Simulation summary

Crystal	Symmetry	Case	Theory	Remark	Result	experiment
orthorhombic CrMnLaSr$_{3}$O$_{8}$	Amm2, no. 38	temp. 600 K	r2SCAN+U	-	intragrain lattice thermal conductivity along a for a grain size of 100 nm 2.6 W/(m·K); phonon thermal conductivity in the b direction inside one 100 nm grain 2.6 W/(m·K); phonon thermal conductivity in the c direction inside one 100 nm grain 2.1 W/(m·K)	-
c-Zr3N4	I-43d	-	HSE	-	calculated minimum direct band gap 1.56 eV; calculated SOC-corrected band gap 1.53 eV	band gap 1.6 eV (cubic (c-Zr3N4)), band gap 1.6 eV (cubic Th3P4 type, direct; spectroscopy combined with theory, soft X-ray spectroscopy)
rhombohedral NaBS$_{2}$	R$\bar{3}$c, no. 167	antisite boron on the sulfur sublattice (B$_{\mathrm{S}}$), 18e site (0.88, 0, 0.25)	DD-RSH-CAM	-	(2+/+) charge transition level above the VBM 1.10 eV; (2+/+) charge transition level below the CBM 3.55 eV; (+/0) charge transition level above the VBM 1.47 eV; (+/0) charge transition level below the CBM 3.18 eV; (0/−) charge transition level above the VBM 2.51 eV; (0/−) charge transition level below the CBM 2.14 eV	-
orthorhombic Cu$_{2}$O	Cmcm, no. 63	neutral oxygen vacancy (V$_{\mathrm{O}}$), O-rich growth conditions	r²SCAN	-	ΔE$_{f}$ without atomic relaxation 3.70 eV; ΔM$_{net}$ 0.0 μB	-
Ga$_{2}$O$_{3}$(01$\bar{1}$2) [R$\bar{3}$c] on MoS$_{2}$(0001) [P6$_{3}$/mmc], fit 2	-	-	r2SCAN+rVV10	-	work of separation 0.474 J m-2; shortest interatomic distance across the interface 2.91 angstrom; interface dipole potential step ΔV 0.366 eV	-
cubic RhNbGe	F$\bar{4}$3m, no. 216	temp. 600 K	r²SCAN	-	frequency at 50% cumulative lattice thermal conductivity for 100 nm grains 119 cm^-1; frequency at 90% cumulative lattice thermal conductivity for 100 nm grains 190 cm^-1	-
tetragonal ThLa$_{2}$CaN$_{4}$	I4/mmm, no. 139	-	GGA-PBEsol	-	lowest optical-branch frequency at the BZ center (negative for an imaginary mode) 99.74 cm^-1	-
hexagonal NbIr$_{2}$Ba$_{3}$O$_{9}$	P6$_{3}$/mmc, no. 194	-	r2SCAN shifted to the HSE06 gap	-	refractive index n (λ → ∞) 2.62; electronic dielectric constant 6.89; RI at 589 nm 2.65; optical anisotropy Δn in the long-wavelength limit 0.482; optical birefringence at 589 nm 0.764; energy at which direct absorption first reaches 1 per micrometre 1.27 eV	-
monoclinic AlGaNSb	Pm, no. 6	-	GGA-PBEsol	-	cell volume per atom 18.1 A^3/atom	-
tetragonal CuTi$_{4}$Sc	P4/mmm, no. 123	-	GGA-PBEsol	-	lowest optical-branch frequency at the BZ center (negative for an imaginary mode) 90.54 cm^-1; ρ$_{ab}$ (phonon-limited, 300 K) 65.52 μΩ-cm; 300 K lattice-scattering resistivity along c 93.86 μΩ-cm; dimensionless electron–phonon coupling λ$_{el}$-ph 0.717; electron mean free path at 300 K 2.656 nm	-
CaWO4	I41/a	at 6 GPa	r²SCAN	without LO-TO splitting	top zone-centre optical mode 939 cm^-1	CaWO4 (I41/a) at ambient pressure: highest zone-centre phonon 910 cm⁻¹ (spontaneous Raman)
tetragonal AuTi$_{3}$	P4/mmm, no. 123	-	DFT-LDA	-	DOS near E$_{F}$ (about ±0.2 eV) 1.060 states/eV per atom; mean carrier speed at the Fermi energy 1.911 10⁵ m/s	-